Computed values

According to r2SCAN, smithsonite (zinc carbonate) in No. 167 has a volume of 9.3 A^3/atom. In the lab, it shows a volume of 9.39 Å³/atom (diffraction).
According to r2SCAN, Zr2Ta2Ge3 in C2/m has a formation enthalpy of -0.43 eV atom⁻¹.
According to r2SCAN, TaVFe₂ intermetallic in No. 123 has an unscreened Drude plasma energy of 4.84 eV, a minimum Drude plasma frequency over polarization directions of 4.29 eV, a lowest plasmon frequency of 20.23 eV, a solar energy absorption of an opaque layer of 39 %, a luminous transmittance of a 10 nm thick film of 23 % and a hyperbolic window width of 0.00 eV.
According to r²SCAN+rVV10 with HSE06 band edges, Si₂N₂O (110) (Cmc2₁)/B₆O (0001) (R-3m) has a valence-band edge of Si₂N₂O above that of B₆O of -0.64 eV and a conduction-band edge of Si₂N₂O above that of B₆O of 3.21 eV.
At the r2SCAN level, Y₃IrAg₂In₃ intermetallic in No. 189 shows a n(Y 4d) per atom summed over filled states of 2.0, a mean energy of the filled yttrium 4d states measured from the Fermi level of -2.08 eV, a n(Ir 5d) per atom summed over filled states of 8.1, a mean energy of the filled iridium 5d states measured from the Fermi level of -2.29 eV, a n(Ag 4d) per atom summed over filled states of 9.7 and a mean energy of the filled silver 4d states measured from the Fermi level of -5.35 eV.
According to r²SCAN+rVV10, cesium bismuth scandium sulfide (Cs₃Bi₂ScS₆) in No. 12 has a n(Cs 5p) per atom summed over filled states of 6.0, a barycentre of the filled part of the Cs 5p band referenced to the valence band edge E_v of -8.47 eV, a n(Bi 6s) per atom summed over filled states of 2.0, a barycentre of the filled part of the Bi 6s band referenced to the valence band edge E_v of -9.66 eV, a n(Bi 6p) per atom summed over filled states of 2.1 and a n(Sc 3d) per atom summed over filled states of 1.5.
At the r²SCAN+rVV10 level, C₆H₈Cl₈N₄Pt in No. 58 shows an energy above hull (E_hull) of 136 meV per atom, a cohesive energy of 4.10 eV atom⁻¹, a density of 2.59 g/cm3 and a formation energy per atom including spin-orbit coupling of -0.374 eV atom⁻¹.
At the SCAN level, Ti3TaZn2C2 in P3m1 (remark: doubtful: it includes the strain energy of another functional's geometry) shows a formation enthalpy of -0.59 eV atom⁻¹.
At the r2SCAN level, magnesium cadmium sulfide (MgCd₂S₃) in No. 44 shows an EFG tensor eigenvalue V_zz for Mg of 0.184 ×10²¹ V/m², a η_Q(Mg) of 0.54, a magnitude of e²qQ/h at the Mg site of 0.885 MHz, a highest nuclear quadrupole resonance frequency of magnesium of 0.252 MHz, an EFG tensor eigenvalue V_zz for Cd of -0.47 ×10²¹ V/m² and a η_Q(Cd) of 0.51.
At the r2SCAN level, WCr8 in I4/mmm shows a n(W 5d) per atom summed over filled states of 5.0, a mean energy of the filled tungsten 5d states measured from the Fermi level of -2.91 eV, a n(Cr 3d) per atom summed over filled states of 5.0 and a mean energy of the filled chromium 3d states measured from the Fermi level of -2.45 eV.
According to r2SCAN, Ag2InSn in Amm2 has a softest optical mode frequency at q = 0 (negative if unstable) of 49.31 cm^-1.
According to r²SCAN+rVV10, Fm-3m CaO(100) on I4/mmm Ca4P2O(001) has a work per unit area to separate the interface into two free surfaces of 0.633 J/m^2, a shortest nearest-neighbour distance across the interface of 2.40 Å and an interfacial dipole of -1.01 eV.